HfAgGa2 (P4/mmm) by r²SCAN → field gradient Vzz (Ga) 9.50 ×10²¹ V/m², field gradient's asymmetry (Ga) 0.39, quadrupole coupling size (Ga) 39.3 MHz, highest NQR line (Ga) 20.1 MHz
alpha-NbO2 (I41/a) by r2SCAN+rVV10 → bulk modulus 243 GPa; vs experiment: bulk modulus = 234.19 GPa (tetragonal, 296 K, isothermal, Hill average from single-crystal constants, ultrasonic pulse)
Ta5Au (C2/m) by PET-OMat-S (machine-learned potential) → lowest optical phonon at the zone centre (negative if imaginary) 84.47 cm⁻¹
C$_{19}$H$_{14}$Cl$_{2}$N$_{2}$O (P$\bar{1}$) by r2SCAN+rVV10 → volume 10.1 Å³/atom
UGeSe (I4/mmm) by GGA-PBEsol → volume 20.4 Å³/atom; vs experiment: volume = 21.87 Å³/atom (diffraction)
CuNi$_{3}$Fe$_{2}$ (P4/mmm), (110) surface plane, slab thickness = 10.5 Å by HSE → net moment 1.46 μB/atom
Ta4RePt2 (I4/mmm), (001) surface by GGA-PBEsol → work function 5.21 eV
alpha-AlNaH$_{4}$ by r²SCAN → electron Frohlich coupling 2.24, electron polaron binding 186 meV, electron polaron mass 0.91 m_e, hole Frohlich coupling 5.53, mean longitudinal polar phonon 80 meV
amorphous SiAlON (27.9 at.% Si, 8.3 at.% Al, 54.9 at.% O and 8.9 at.% N) by a learned potential → density 2.450 g/cm³, number density 73.370 atoms/nm³, mean coordination of the cations 4.032
Pt3Sc on amorphous ZrO2 by r²SCAN (remark: a learned potential made the glass) → work function of the parted electrode 3.847 eV, unrelaxed work of separation 2.670 J/m²
Rh$_{2}$Rb$_{3}$Br$_{9}$ (P6$_{3}$/mmc) by r2SCAN+rVV10 → rms displacement at 298 K (Rb, c) 0.191 Å, rms displacement at 298 K (Rb, perpendicular to c) 0.177 Å, rms displacement at 298 K (Rh, c) 0.138 Å, rms displacement at 298 K (Rh, perpendicular to c) 0.118 Å, rms displacement at 298 K (Br, c) 0.167 Å, rms displacement at 298 K (Br, perpendicular to c) 0.154 Å
Pt$_{4}$La$_{3}$Sb$_{4}$ (Immm) by r²SCAN → mean interband ε2 from 800 to 2500 nm 27
Ti4RhPd (P4/mmm), -2% biaxial strain in the (001) plane by HSE → lowest optical phonon at the zone centre (negative if imaginary) 84.79 cm⁻¹
Sn$_{2}$Al$_{3}$CoY$_{3}$ (P$\bar{6}$2m) by HSE12s → volume 21.2 Å³/atom
FeRhZr$_{4}$ (I422) by r²SCAN → density 7.462 g/cm³, mean distance to the nearest neighbour 2.751 Å, lattice constant a 6.361 Å, lattice constant c 5.760 Å, mean distance from the Fe site to its 10 nearest neighbours 2.777 Å
HfSeTe (P3m1), +3% biaxial strain in (0001), no Poisson relaxation by rVV10 → lowest optical phonon at the zone centre (negative if imaginary) 72.73 cm⁻¹
Al$_{3}$ZnSc$_{12}$ (P4/mmm) by r²SCAN → mean field temperature 354 K, magnon bandwidth 687 meV
InSb2Se3 (P-3m1) by r2SCAN+rVV10 → permittivity at 633 nm (ε1) 13, permittivity at 633 nm (ε2) 17
K2Pt(CN)4Br2 (P21/c) by r²SCAN → electron mass (along b) 0.86 m_e, electron mass (at 3° from c) 3.4 m_e, electron mass (at 3° from the normal to the bc plane) 8.2 m_e
Ti$_{3}$N$_{2}$ (R$\bar{3}$c), (11$\bar{2}$3) surface plane by r2SCAN+rVV10 → surface energy 2.53 J/m2
Cu$_{2}$AgPSe$_{4}$ (I$\bar{4}$2m), (001) surface plane by r²SCAN → surface energy 0.30 J/m2
tetragonal SrC$_{2}$ (I4/mmm), (001) in-plane biaxial strain of -3% by LAK → calculated band gap 1.94 eV
Al$_{2}$Cu$_{2}$Te$_{3}$Se (C2), substitutional N on the Te site, Wyckoff site 4c, atomic coordinates 0.25, 0.74, 0.76 by DD-RSH-CAM → transition level above valence band (0/-1) 0.06 eV, transition level below conduction band (0/-1) 2.42 eV
RhTe$_{6}$I$_{3}$ (R$\bar{3}$c), substitutional Br on the I site, reservoirs: phases into which the host would decompose by r2SCAN+rVV10 with HSE06 band edges → formation energy with Fermi level in mid gap 0.43 eV